formula, space group, system, method, remark, result, observed
rhombohedral SrAl2As2O7, "R32, no. 155", -, r2SCAN meta-GGA, -, in-plane electron effective mass m*ab 0.94 m0; effective electron mass in the c direction 17 m0, -
Mg2[B2O4(OH)](OH), P21/c, -, r2SCAN meta-GGA, -, conduction-band effective mass 0.49 m0, -
a-B0.44Si0.34Na0.22O1.45, -, -, r2SCAN+rVV10, a learned potential made the glass, longitudinal wave velocity 4.72 km s⁻¹; shear wave velocity 2.71 km s⁻¹, -
triclinic RbLiFe2Cl6, "P1, no. 1", -, HSE06 hybrid DFT, -, "theoretical smallest direct band-gap energy Eg,dir 3.73 eV", -
tetragonal MgPd9Sn2, "P4/mmm, no. 123", -, r2SCAN meta-GGA, "metallic, and in good metals electrons carry most of the heat", B/G ratio 3.31; longitudinal speed of sound 4.55 km s⁻¹; shear wave velocity 2.11 km s⁻¹; average elastic wave velocity vm 2.38 km s⁻¹; TD 282 K; glass limit of κ_lat 0.78 W/(m K), -
tetragonal CaCu4P3, "P4/mmm, no. 123", -, r2SCAN meta-GGA, -, ε2^inter(3 eV) 15; ε2^inter(5 eV) 8.6, -
L12 ScAl3, Pm-3m, dilute Pd solute, r2SCAN meta-GGA, it replaces Al, solution energy at the solubility limit 0.08 eV; solute misfit volume -1.3 Å³ per solute atom, -
tetragonal Ta2NbMo5, "I4/mmm, no. 139", -, r2SCAN meta-GGA, -, ωp 7.38 eV; RMS Fermi velocity 8.29 ×10⁵ m/s; electrical resistivity times electron MFP 7.88 ×10⁻¹⁶ Ω m²; smallest intraband plasma frequency 6.88 eV; largest principal plasma frequency 7.61 eV; resistivity–mean free path product along the best axis 7.43 ×10⁻¹⁶ Ω m², -
CsGeTaS5, P-1, -, r2SCAN+rVV10, -, "theoretical smallest direct band-gap energy Eg,dir 1.25 eV; theoretical Eg^SOC 1.22 eV", CsGeTaS5 (triclinic): band gap 1.99 eV
rhombohedral BiMg2InO6, "R3, no. 146", electrons in the conduction band, r2SCAN+SOC, -, Seebeck coefficient at 300 K and a carrier concentration of 1e+18 cm⁻³ -360 uV/K; Seebeck coefficient at 300 K and a carrier concentration of 1e+19 cm⁻³ -175 uV/K; Seebeck coefficient at 300 K and a carrier concentration of 1e+20 cm⁻³ -52 uV/K, -
tetragonal BaPd2InSb, "P4/nmm, no. 129", -, r2SCAN meta-GGA, -, g(EF) 0.73 per eV per atom, -
amorphous Ge12Te88, -, -, r2SCAN+rVV10, a learned potential made the glass, "cv (harmonic, 100 K) 0.172 J/g·K; cv (harmonic, 150 K) 0.189 J/g·K; cv (harmonic, 200 K) 0.196 J/g·K; cv (harmonic, 250 K) 0.199 J/g·K; cv (harmonic, 300 K) 0.201 J/g·K; cv (harmonic, 400 K) 0.203 J/g·K", -
cubic Ti2PtAl, "F-43m, no. 216", -, r2SCAN meta-GGA, -, theoretical Eg^SOC 0.00 eV, -
BaCuSeF, P4/nmm, -, DD-r2SCANH with spin-orbit coupling, -, theoretical VBM–CBM gap 2.92 eV, band gap 3.0 eV (optical measurement)
L-Mg2NF, -, "missing N atom (v(N)), in the growth that favours it most", r2SCAN with HSE06 band edges, further charges may be stable, ΔHf (EF = E_VBM + Eg/2) 1.31 eV, -
AgNi(SO4)2, P-1, -, r2SCAN+U shifted to the HSE06 gap, -, n(589 nm) at 48° from the a axis 1.05; refractive index at 589 nm in a direction 37° from the b axis 1.96; refractive index n for 589 nm light polarised at 46° to the c axis 1.78, -
monoclinic LaFe3O6, "C2, no. 5", -, r2SCAN meta-GGA, -, max. atomic moment 3.71 μ_B; spontaneous magnetization 0.00 T; FM stabilisation energy against the most favourable competing order -262 meV per magnetic atom, -
Sr3US7, Imm2, -, r2SCAN+rVV10 shifted to the HSE06 gap, -, theoretical offset of the absorption onset above the band gap 0.45 eV; photon energy hν at the 10 per micron onset of direct absorption 4.20 eV; 589 nm absorption coefficient due to k-conserving transitions 0.00 per μm; theoretical maximum power conversion efficiency of a 0.5 μm thick solar cell from direct absorption 8.2 %, -
monoclinic TiOS, "P2_1/m, no. 11", -, r2SCAN+rVV10 shifted to the HSE06 gap, -, theoretical offset of the absorption onset above the band gap 0.04 eV; 589 nm absorption coefficient due to k-conserving transitions 9.1 per μm; theoretical maximum power conversion efficiency of a 0.5 μm thick solar cell from direct absorption 29.5 %, -
cubic Sr4Ga10Ge13, "I-43m, no. 217", -, r2SCAN meta-GGA, -, wavenumber of the softest optical phonon 45 cm^-1; maximum phonon frequency ω_max at the Gamma point (no NAC) 255 cm^-1; vibrational frequency of strontium moving in phase with its own copies 67 cm^-1, -
rhombohedral indium oxide (In2O3), "R-3, no. 148", -, r2SCAN meta-GGA, -, G-modulus 62 GPa; modulus of elasticity 165 GPa, "In2O3 (phase not stated): Young's modulus 160.03 GPa (film, 298 K, crystallised by plasma bombardment at -800 V bias, on glass, 30 nm indentation depth, nanoindentation)"
monoclinic AuScTe2, "P2_1/c, no. 14", -, r2SCAN+rVV10, -, second-order elastic constant C46 -10.0 GPa, -
orthorhombic MnGa3, "Pnma, no. 62", -, r2SCAN meta-GGA, -, g(EF) 0.32 per eV per atom, -
trigonal RbCrTeO6, "P312, no. 149", at 15 GPa, HSE06 hybrid DFT, -, theoretical VBM–CBM gap 2.58 eV, -
MgHgZn2Te4, P-4m2, on the lattice of CdHgZn2Te4, r2SCAN meta-GGA, -, wavenumber of the lowest-lying optical phonon at the Brillouin zone centre (negative if imaginary) 27.08 cm^-1, -
C17H15NO2S, P-1, -, r2SCAN+rVV10, -, electron DOS effective mass 4.6 m0; CB effective density of states at 300 K 2.5e+20 per cm³; gap to the next-higher conduction band 0.15 eV; hole effective mass 8.2 m0; hole DOS mass mdh 6.3 m0; NV (300 K) 4e+20 per cm³, -
Al3In5P8, C2/m, -, r2SCAN meta-GGA, -, average distance from Al to its 6 nearest neighbors 2.616 Å; average distance from In to its 6 nearest neighbors 2.741 Å, -
SrGe7P12, R-3, at 300 K, r2SCAN meta-GGA, -, phonon thermal conductivity 0.93 W/(m K); κL (isotopically pure) 0.95 W/(m K); lattice thermal conductivity at a grain size of 100 nm 0.88 W/(m K); lattice contribution to the thermal diffusivity 0.55 mm²/s; heat capacity at constant volume (Cv) 1.69 MJ/(m³ K); heat-capacity-weighted anharmonic linewidth (% of frequency) 4.6, -
monoclinic iridium pernitride (IrN2), "P2_1/c, no. 14", +0.75% uniaxial strain along [100], PET-OMat-S (machine-learned potential), -, wavenumber of the lowest-lying optical phonon at the Brillouin zone centre (negative if imaginary) 172.8 cm^-1, -
tetragonal LaSnBi2, "P4/mmm, no. 123", -, r2SCAN+rVV10, -, atomic volume 29.7 Å^3/atom, -
MnSiF6, R-3, -, r2SCAN+U, -, max. phonon frequency 842 cm^-1; highest long-wavelength LO phonon frequency ωLO 841 cm^-1; average phonon frequency ⟨ω⟩ 361 cm^-1; Debye temperature from the mean phonon frequency 693 K; maximum phonon gap width Δω_max 112 cm^-1; zero-point energy 67.2 meV per atom, -
rhombohedral MoTeO6, "R-3, no. 148", O interstitial (O(i)), DD-RSH-CAM, -, E(2+/+) - E_VBM 1.84 eV; E_CBM - E(2+/+) 1.62 eV, -